{"formula": "NbPd9Sn2", "sg": "P4/mmm", "xc": "DFT (r2SCAN)", "mean atoms-in-molecules (AIM) charge on Nb [e]": 1.54, "mean atoms-in-molecules (AIM) charge on Pd [e]": -0.35, "mean atoms-in-molecules (AIM) charge on Sn [e]": 0.81}
{"formula": "CaIrBN", "sg": "P4/nmm", "xc": "DFT (r2SCAN)", "bulk modulus [GPa]": 167}
{"formula": "Sr2RhPdSn4", "sg": "Amm2", "xc": "DFT (r2SCAN)", "average QTAIM atomic volume of Sr [Å^3]": 20.0, "average QTAIM atomic volume of Rh [Å^3]": 23.5, "average QTAIM atomic volume of Pd [Å^3]": 23.3, "average QTAIM atomic volume of Sn [Å^3]": 28.2}
{"formula": "Mg9Pd11Ga4", "sg": "Cmmm, #65", "xc": "DFT (r2SCAN)", "volume per atom [Å³/atom]": 15.8}
{"formula": "BaCaHgBi2", "sg": "Cmc21, #36", "xc": "SevenNet-l3i5 (machine-learned potential)", "formation energy [eV per atom]": -0.71}
{"formula": "monoclinic indium monoselenide", "xc": "r2SCAN+rVV10", "volume per atom [Å³/atom]": 26.6}
{"formula": "amorphous Zr0.8Al0.2O1.9 on GaN", "xc": "r2SCAN with hybrid band edges", "remark": "a learned potential made the glass; this method failed a lab check: barrier for electrons", "electron injection barrier [eV]": 1.656}
{"formula": "TiIrRhGa", "sg": "I-4m2, #119", "xc": "PET-OMAD-S (machine-learned potential)", "volume per atom [Å³/atom]": 14.0}
{"formula": "Zr2B3", "sg": "Cmcm", "xc": "DFT (r2SCAN)", "partial DOS of Zr 4d states at E_F per eV and Zr atom": 0.64, "partial DOS of B 2p states at E_F per eV and B atom": 0.11}
{"formula": "tetragonal SRO", "sg": "I4/mcm, #140", "xc": "DFT (r2SCAN)", "product of resistivity and electron mean free path along the least favourable axis [×10⁻¹⁶ Ω m²]": 25.0, "spin polarization of the current [%]": -96}
{"formula": "Cu2SnS2Se", "sg": "Cm, #8", "xc": "ωB97X", "theoretical widest DOS gap near the Fermi level E_F [eV]": 5.401, "theoretical energy gap between occupied and unoccupied states [eV]": 5.401}
{"formula": "Ag2Zn2F7", "sg": "Fd-3m", "case": "(100) surface, ending in Ag (out of Ag2Zn2) over 4 F (out of 5 F) and F", "xc": "DFT (r2SCAN)", "work function Φ [eV]": 6.47}
{"formula": "Cs3TlV2Cl9", "sg": "C2/m, #12", "xc": "r2SCAN+U+rVV10", "T_MFA [K]": 106, "Weiss constant θ [K]": 71, "total magnon bandwidth W_mag [meV]": 58}
{"formula": "ordered ZnSn0.5Si0.5As2", "sg": "I-4, #82", "xc": "DFT (r2SCAN)", "mass per unit volume [g cm⁻³]": 5.14, "formation energy with respect to competing phases [meV per atom]": 7, "cohesive energy per atom [eV per atom]": 3.06}
{"formula": "BaAg2Zn", "sg": "R-3m, #166", "xc": "DFT (r2SCAN)", "DOS at E_F [per eV per atom]": 0.49}
{"formula": "ordered ZnBeSe1.5S0.5", "sg": "C2, #5", "xc": "DFT (r2SCAN)", "magnetization M [μB per atom]": 0.00}
{"formula": "VNiIrGa", "sg": "I-4m2", "xc": "r2SCAN + spin-orbit coupling", "magnetic hardness parameter κ": 4.21, "theoretical maximum energy product [kJ/m³]": 10, "magnetic polarization J (spin only) [T]": 0.22}
{"formula": "CmIBr2", "sg": "C2/m", "xc": "r2SCAN+rVV10", "m*_DOS (electrons) [mₑ]": 27, "N_C (300 K) [per cm³]": 3.5e+21, "CB1–CB2 separation within the CBM spin channel [eV]": 0.03, "hole effective mass [mₑ]": 1.2, "hole eff. mass (in-plane) [mₑ]": 1.6, "valence band DOS mass [mₑ]": 1.6}
{"formula": "rhombohedral RbDyO2(0001) on hexagonal MoSe2(0001)", "xc": "r2SCAN+rVV10", "work of separation W_sep [J m⁻²]": 0.332, "minimum interfacial distance [angstrom]": 3.72, "interface dipole [eV]": -2.82}
{"formula": "Nb6Ru2Al", "sg": "C2/m", "xc": "DFT (r2SCAN)", "intensity reflection coefficient at 450 nm [%]": 58, "intensity reflection coefficient at 550 nm [%]": 63, "intensity reflection coefficient at 633 nm [%]": 64, "intensity reflection coefficient at 650 nm [%]": 64}
{"formula": "TaPd3", "sg": "P21/m", "case": "(100) surface, 9.5 Å film", "xc": "DFT (LDA)", "mean density of states in a window of roughly ±0.2 eV centred on E_F [states/eV per atom]": 0.632}
{"formula": "1T-titanium diselenide", "sg": "P-3m1, #164", "xc": "optB86b-vdW", "energy barrier for interlayer sliding [meV Å⁻²]": 4.02, "interlayer slip barrier (harder-to-shear interface if there are two) [meV Å⁻²]": 4.02}
{"formula": "stannite Cu2ZnGeS4", "sg": "I-42m", "case": "interstitial H, in the growth that favours it most", "xc": "r2SCAN with HSE06 band edges", "formation energy with the Fermi level at midgap [eV]": 1.85}
{"formula": "TlBiSiS4", "sg": "P21/c, #14", "xc": "r2SCAN+rVV10", "per-atom electron population of the occupied Tl(6s) states": 1.9, "occupied Tl 6s band center relative to the valence band maximum [eV]": -3.64, "per-atom electron population of the occupied Tl(6p) states": 0.8, "per-atom electron population of the occupied Bi(6s) states": 2.0, "occupied Bi 6s band center relative to the valence band maximum [eV]": -9.57, "per-atom electron population of the occupied Bi(6p) states": 2.1}
{"formula": "SrTi(AsO4)2", "sg": "C2/m, #12", "case": "electron carriers", "xc": "HSE06 + spin-orbit coupling", "maximum power factor per unit relaxation time (PF/τ) at 300 K [×10¹⁰ W/(m K² s)]": 7.8, "maximum power factor per unit relaxation time (PF/τ) at 600 K [×10¹⁰ W/(m K² s)]": 14, "maximum power factor per unit relaxation time (PF/τ) at 900 K [×10¹⁰ W/(m K² s)]": 19}
{"formula": "RhPd5Pt4", "sg": "C2/m, #12", "xc": "DFT (r2SCAN)", "44 component of the elastic stiffness tensor in Voigt notation [GPa]": 88.5, "55 component of the elastic stiffness tensor in Voigt notation [GPa]": 85.8, "66 component of the elastic stiffness tensor in Voigt notation [GPa]": 49.8, "15 component of the elastic stiffness tensor in Voigt notation [GPa]": -8.9, "25 component of the elastic stiffness tensor in Voigt notation [GPa]": -12.2, "35 component of the elastic stiffness tensor in Voigt notation [GPa]": 19.8}
{"formula": "α-VTeO4", "sg": "P21/c", "xc": "hybrid DFT (HSE06)", "theoretical band-gap energy [eV]": 3.41}
{"formula": "Ni3Ag", "sg": "Pmm2, #25", "xc": "WC", "mean density of states in a window of roughly ±0.2 eV centred on E_F [states/eV per atom]": 1.531, "average band velocity magnitude at E_F [10⁵ m/s]": 1.828, "spin polarisation near the Fermi level [%]": -76.91, "highest spin magnetic moment among all atomic sites [Bohr magnetons]": 0.575}
{"formula": "AcTaO4", "sg": "Cmc21, #36", "xc": "r2SCAN with spin-orbit coupling", "spin splitting at the top of the valence band with the r2SCAN meta-GGA [meV]": 0.000, "r²SCAN spin-splitting energy ΔE at the CBM [meV]": 24, "linear-in-k spin-splitting parameter of the conduction band edge from r²SCAN [eV Å]": 0.37, "Rashba contribution to the spin texture at the conduction band edge (r2SCAN) [%]": 89, "single-axis share of the spin texture at the conduction band minimum in r²SCAN [%]": 81}
{"formula": "V8Zn", "sg": "I4/mmm, #139", "case": "(101) surface, top layer 3 V, then V2Zn", "xc": "DFT (r2SCAN)", "mean in-plane tensile surface stress [N/m]": 1.1}
{"formula": "ScAuSi", "sg": "P-6m2, #187", "case": "(0001) surface, top layer Au, then Si", "xc": "DFT (r2SCAN)", "work function Φ [eV]": 4.48}
{"formula": "monoclinic Gd2O3", "sg": "C2/m", "xc": "hybrid DFT (HSE06)", "theoretical lowest direct bandgap [eV]": 5.52, "experiment": "optical gap 5.1 eV (roughly, at an unstated temperature, by electron energy-loss spectroscopy, on a thinned polycrystal)"}